First-principles data

Mg2PdZn [Fm-3m] was studied in PBEsol, where its magnetic moment per atom equals 0.00 μB/atom.
sodium tungstate [No. 15] was studied in r2SCAN+rVV10, where its V/N equals 12.5 Å³ per atom. Experiment gives Na2WO4 (Fd-3m) a volume of 13.59 Å³/atom (298 K, diffraction).
calcite-type scandium borate [No. 167] was studied in r²SCAN, where its enthalpy of formation equals -3.27 eV per atom.
cristobalite-type BPO4 [I-4] (at 4 GPa) was studied in MACE-MPA-0 (machine-learned potential), where its V/N equals 10.3 Å³ per atom. In experiments on BPO4 (I-4) at ambient pressure, the volume is 10.38 Å³/atom (diffraction).
Within PBE+D3(BJ), a sheet of In5GaTe3Se3 [Cm] (2 layers) is found to have a cleavage energy of 0.31 J/m².
Within r²SCAN, KBi2SbO6 [No. 146] is found to have a high-frequency relative permittivity of 4.46, a lowest optical phonon frequency ω_opt(Γ) of 71 cm⁻¹, an ω_max(Γ) with LO–TO splitting of 735 cm⁻¹ and an average frequency of the IR-active modes of 108 cm⁻¹.
Within LDA, zinc chloride [No. 166] is found to have a direction-averaged optical dielectric constant of 3.691, a n∞ (orientational average) of 1.921 and a double refraction (ne − no) of -0.209. When ZnCl2 (phase not stated) is measured, the refractive index is 1.687 (at 589 nm, uniaxial).
Within HSE06, CsPbAs [No. 31] is found to have a calculated min. direct gap of 0.93 eV.